Calculated properties

crystal; symmetry; case; experiment; method; remark; result
BiV5O10; C2/m, no. 12; -; -; hybrid DFT (HSE06); -; largest sphere-integrated V moment magnitude 1.45 μB
β-Sr2SiO4; P21/c, no. 14; valence-band holes; -; r2SCAN + spin-orbit coupling; The holes are so heavy that they may hop rather than move in bands, which the calculation assumes; "maximum power factor divided by relaxation time at 300 K 8.1 ×10¹⁰ W/(m K² s); maximum power factor divided by relaxation time at 600 K 11 ×10¹⁰ W/(m K² s); maximum power factor divided by relaxation time at 900 K 12 ×10¹⁰ W/(m K² s)"
wurtzite AlN; P63mc, no. 186; gallium substituting for aluminum complexed with zinc substituting for aluminum (Ga_Al–Zn_Al); -; DFT (r2SCAN); -; "transition level ε(+/0) measured from the VBM -0.12 eV; transition level ε(0/-) measured from the VBM 0.58 eV"
zinc-blende CdS; F-43m, no. 216; -; a = 5.818 Å; hybrid DFT (HSE06); -; lattice parameter a 5.886 Å
TiAsTe4; C2/m, no. 12; -; -; r2SCAN+rVV10; -; D(EF) 0.44 per eV per atom
coloradoite (HgTe); -; Ag at infinite dilution; -; r2SCAN+rVV10; "it replaces Hg; with a chemical potential of -0.32 eV for the replaced atom"; solution energy referenced to the solute's elemental chemical potential 0.14 eV
CaPdIn; P-62m, no. 189; -; -; DFT (r2SCAN); -; calculated band-gap energy 0.0 eV
CoAl(110) on MgO(001) (rock salt structure); -; -; -; r2SCAN+rVV10; -; interfacial separation 2.62 Å